DFT results

tetragonal Co5Nb4Sb5 [I-4, tetragonal] | r2SCAN | EFG tensor eigenvalue Vzz for Nb -1.04 ×10²¹ V/m² | EFG asymmetry parameter η at the Nb site 0.53 | size of the Nb NMR quadrupolar coupling CQ 8.08 MHz | highest NQR transition frequency for Nb 1.32 MHz
monoclinic WTbBa2O6 [C2/m, monoclinic] | r2SCAN+U | m*h,a 2.8 m0 | hole effective mass along b 3.0 m0
hexagonal MoW2Se6 [P-6m2, hexagonal], at 0.5 GPa | rev-vdW-DF2 | V/N 20.9 Å3/atom
brookite TiO2, conduction electrons | r2SCAN+SOC | maximum power factor per unit relaxation time (PF/τ) at 300 K 8.1 ×10¹⁰ W/(m K² s) | maximum power factor per unit relaxation time (PF/τ) at 600 K 18 ×10¹⁰ W/(m K² s) | maximum power factor per unit relaxation time (PF/τ) at 900 K 24 ×10¹⁰ W/(m K² s)
cubic Fe2MnV [F-43m, cubic] | r2SCAN | ωp 4.35 eV | √⟨v_F²⟩ 3.67 ×10⁵ m/s | ρ0 × λ 11.1 ×10⁻¹⁶ Ω m² | transport spin polarization Pt -15 %
SrRhC2 [Amm2] | r2SCAN | ρ 5.73 g/cc
ScV0.5P0.5O4 [I41/amd], random alloy | HSE06 | calculated electronic band gap Eg with SOC included 4.54 eV | calculated bowing parameter b of the energy gap 4.15 eV; vs measured: undoped ScV0.5P0.5O4 (alloy, I41/amd): band gap = 3.46 eV (295 K, diffuse reflectance)
Ag2CdSiTeSe3 [Cm] | r2SCAN and r2SCAN+rVV10 | ε_inf 7.74 | vibrational part of the static dielectric constant 2.91 | optical index n 2.78 | birefringence 0.085 | normal-incidence reflectivity from ε∞ 0.222 | electronic polarizability volume 35.1 Å³ per formula unit
triclinic BiMgO5As [P-1, triclinic] | r2SCAN shifted to the HSE06 gap+SOC | refractive index for 589 nm light polarised at an angle of 54° to the b-axis 1.92 | 589 nm refractive index along an indicatrix axis inclined at 54° to a 1.94 | 589 nm refractive index along an indicatrix axis inclined at 42° to a 2.02
monoclinic Ba2RbP5O15 [Pc, monoclinic] | LAK | formation enthalpy -2.69 eV/atom
Mg2Cd2HgTe5 [Imm2] | HSE06 | calculated band-gap energy 1.81 eV
tetragonal SnGa4Sb2Se [I-42m, tetragonal], tin-site boron | HSE06 | E(0/−) - E_VBM 0.02 eV | E_CBM - E(0/−) 0.65 eV
rhombohedral SnLa3O6 (0001) [R-3, rhombohedral], a half-occupied layer of Sn termination above 3 O | r2SCAN | surface energy per unit area 0.57 J m⁻²
Mg2GeSiN4 [Pmn21], Ge vacancy | r2SCAN with HSE06 band edges | zero-phonon energy for hole capture at a centre of charge -2 2.39 eV | reorganisation energy λ for hole capture by a centre of charge -2 0.51 eV | average phonon energy for hole capture in charge state -2 76 meV | lower bound on the Huang–Rhys factor S for hole capture in charge state -2 6.7 | classical barrier ΔEb for non-radiative hole capture in the -2 charge state 1.72 eV | peak photon energy emitted if hole capture by the -2 charge state is radiative 1.88 eV
La3AgAl3 [C2/m] | r2SCAN (remark: metallic, and in good metals electrons carry most of the heat) | ratio of bulk modulus to shear modulus 1.95 | longitudinal acoustic velocity 3.43 km s⁻¹ | shear wave velocity 1.89 km s⁻¹ | mean sound velocity vm 2.11 km s⁻¹ | Debye characteristic temperature 212 K | minimum lattice thermal conductivity 0.46 W/m·K
tetragonal Cu2SrS2 [I4/mmm, tetragonal] | r2SCAN | min. optical phonon freq. at Γ (imag. as negative) 72.98 cm-1